Simulation summary

Q: What does hybrid DFT (HSE06) give for Al₂InP₃ in Cc?
A: The calculated E_gap is 2.30 eV.

Task: estimate the r2SCAN+rVV10 result for C₁₅H₆F₄Hg₂N₂O in P2₁.
Answer: calculated E_gap 3.20 eV

When bulk SrAlSiH (P3m1) is measured, the optical gap is 0.63 eV (at an unstated temperature, by optical absorption).
Q: What does evGW0@r2SCAN give for the (11-20) surface of SrAlSiH in P3m1 (4.2 Å film)?
A: The calculated E_gap is 2.05 eV.

Q: What does rev-vdW-DF2 give for ZrHfGe₂O₈ in Cm (using the HfTiGe₂O₈ cell parameters)?
A: The calculated E_gap is 4.15 eV.

Task: estimate the HSE12 result for Al₂InAs₃ in Imm2 ((001) in-plane biaxial strain of -1.2%).
Answer: calculated E_gap 2.19 eV

Q: What does hybrid DFT (HSE06) give for ZrScSr₂O₆ in P2₁/c?
A: The calculated E_gap is 0.09 eV.

Task: estimate the hybrid DFT (HSE06) result for KCu₇CdO₈Se₂Cl₉ in C2/m.
Answer: calculated E_gap 2.89 eV

Q: What does hybrid DFT (HSE06) give for a (112̄0) slab of ZnAuLa₂Si₂ in P6̄m2 (film thickness 10.6 Å)?
A: The calculated E_gap is 0.00 eV.